Simulation summary

* Hg2 S6 Se1 Zn5 in No. 1: DFT (r2SCAN) a-axis lattice constant 3.911 Å, unit-cell parameter b 6.832 Å, unit-cell parameter c 11.87 Å
* ordered Mg₀.₅Zn₀.₅S in No. 115: DFT (PBEsol) a-axis lattice constant 3.882 Å, unit-cell parameter c 5.532 Å, ρ 3.064 g/cm^3, mean nearest-neighbour (NN) spacing 2.361 Å, shortest bond length from Zn to its first coordination sphere 2.339 Å, d_max from Zn to its first coordination shell 2.339 Å
* rock salt lanthanum phosphide: r²SCAN+D3 a-axis lattice constant 6.042 Å; vs experiment: a = 6.01 Å (rock-salt)
* CsEuTe2 in P63/mmc, -1.2% uniaxial strain along [0001]: DFT (PBEsol) a-axis lattice constant 4.623 Å, unit-cell parameter c 17.24 Å, ρ 5.622 g/cm^3, mean nearest-neighbour (NN) spacing 3.299 Å, shortest bond length from Cs to its first coordination sphere 3.757 Å, d_max from Cs to its first coordination shell 3.757 Å
* Ag1 Br1 O2 Sr2 in No. 166: DFT (r2SCAN) a-axis lattice constant 4.012 Å, unit-cell parameter c 29.92 Å
* Ca4SeTe3 in Cmmm: DFT (r2SCAN) a-axis lattice constant 8.878 Å, unit-cell parameter b 12.54 Å, unit-cell parameter c 4.433 Å, ρ 4.184 g/cm^3, mean nearest-neighbour (NN) spacing 3.101 Å
* ordered Ag₂S₀.₅Se₀.₅ in No. 99, Pb(Ag) center, 1 of 16 replaced: DFT (r2SCAN) a-axis lattice constant 5.866 Å, unit-cell parameter c 4.129 Å, average bond length at the dopant site (6 nearest neighbors) 3.013 Å, change in cell volume per atom 0.156 %
* CuGaSeTe in I212121: DFT (r2SCAN) a-axis lattice constant 5.819 Å, unit-cell parameter b 5.845 Å, unit-cell parameter c 11.54 Å, ρ 5.752 g/cm^3, mean nearest-neighbour (NN) spacing 2.475 Å, shortest bond length from Ga to its first coordination sphere 2.471 Å
* scheelite-type strontium molybdate in No. 88: r²SCAN+D3 a-axis lattice constant 5.390 Å, unit-cell parameter c 11.921 Å; vs experiment: a = 5.394, c = 12.019 Å (scheelite, laboratory powder x-ray diffraction)
* Mg2ZrO4 in Imma: DFT (r2SCAN) a-axis lattice constant 6.056 Å, unit-cell parameter b 6.321 Å, unit-cell parameter c 8.653 Å, ρ 4.087 g/cm^3, mean nearest-neighbour (NN) spacing 2.038 Å
* Al3 Fe2 Mn1 in No. 123, at 4 GPa: DFT (PBEsol) a-axis lattice constant 2.829 Å, unit-cell parameter c 8.688 Å, ρ 5.912 g/cm^3, mean nearest-neighbour (NN) spacing 2.446 Å, shortest bond length from Mn to its first coordination sphere 2.539 Å, d_max from Mn to its first coordination shell 2.929 Å
* Ge3 Lu4 in No. 220, at 1.5 GPa: DFT (r2SCAN) a-axis lattice constant 8.547 Å, ρ 9.763 g/cm^3, mean nearest-neighbour (NN) spacing 2.812 Å, ⟨d⟩ from the Lu site to its 9 NNs 3.087 Å
* Mo2 Nb1 Ta1 W4 in No. 115: DFT (r2SCAN) a-axis lattice constant 4.514 Å, unit-cell parameter c 6.377 Å, ρ 15.35 g/cm^3, mean nearest-neighbour (NN) spacing 2.763 Å
* Al2 Ca6 O1 in No. 12, S(O) center, 1 of 4 replaced: DFT (r2SCAN) a-axis lattice constant 12.06 Å, unit-cell parameter b 7.168 Å, unit-cell parameter c 7.246 Å, average bond length at the dopant site (6 nearest neighbors) 2.663 Å, change in cell volume per atom 4.154 %
* Br4 Ge1 K2 in No. 12: DFT (r2SCAN) a-axis lattice constant 13.45 Å, unit-cell parameter b 4.242 Å, unit-cell parameter c 8.877 Å, ρ 3.485 g/cm^3, mean nearest-neighbour (NN) spacing 2.961 Å, β (conventional cell) 117.7 degrees
* In1 O3 Sb1 in No. 160: hybrid DFT (HSE06) a-axis lattice constant 5.950 Å, unit-cell parameter c 7.752 Å
* F1 O4 Rb3 in No. 139: DFT (r2SCAN) a-axis lattice constant 4.055 Å, unit-cell parameter c 19.69 Å, ρ 3.482 g/cm^3, mean nearest-neighbour (NN) spacing 2.038 Å
* MnGa4 in R-3m, Ta substituting for Mn, 1 in 6: DFT (PBEsol) a-axis lattice constant 7.901 Å, unit-cell parameter c 4.839 Å, average bond length at the dopant site (8 nearest neighbors) 2.511 Å, change in cell volume per atom 3.868 %
* gadolinium monosilicide in No. 62: revPBE a-axis lattice constant 8.066 Å, unit-cell parameter b 3.889 Å, unit-cell parameter c 5.799 Å; vs experiment: a = 7.973, b = 3.858, c = 5.753 Å (diffraction, on the paper's own axes)
* Ru2GeSn in P4/mmm: DFT (r2SCAN) a-axis lattice constant 3.097 Å, unit-cell parameter c 6.290 Å, ρ 10.83 g/cm^3, mean nearest-neighbour (NN) spacing 2.665 Å
* Ag5 Cs1 Te3 in No. 136: DFT (PBEsol) a-axis lattice constant 14.485 Å, unit-cell parameter c 4.494 Å; vs experiment: a = 14.672, c = 4.601 Å (diffraction)
* ZrSe2 in R-3m, at 4 GPa: r²SCAN+D3(BJ) a-axis lattice constant 3.719 Å, unit-cell parameter c 17.95 Å, ρ 5.772 g/cm^3, mean nearest-neighbour (NN) spacing 2.663 Å, shortest bond length from Zr to its first coordination sphere 2.663 Å, d_max from Zr to its first coordination shell 2.663 Å; vs experiment: ZrSe2 (P-3m1) at ambient pressure: density 5.47 g/cm³
* As1 Hg1 P1 in No. 5, -3.6% [010] uniaxial strain: DFT (PBEsol) a-axis lattice constant 6.842 Å, unit-cell parameter b 5.335 Å, unit-cell parameter c 7.392 Å, ρ 7.752 g/cm^3, mean nearest-neighbour (NN) spacing 2.474 Å, shortest bond length from Hg to its first coordination sphere 2.834 Å
* As2 In4 P1 Sb1 in No. 82, +2% (001) biaxial strain: DFT (r2SCAN) a-axis lattice constant 6.294 Å, unit-cell parameter c 12.06 Å, ρ 5.298 g/cm^3, mean nearest-neighbour (NN) spacing 2.648 Å, shortest bond length from In to its first coordination sphere 2.607 Å, d_max from In to its first coordination shell 2.809 Å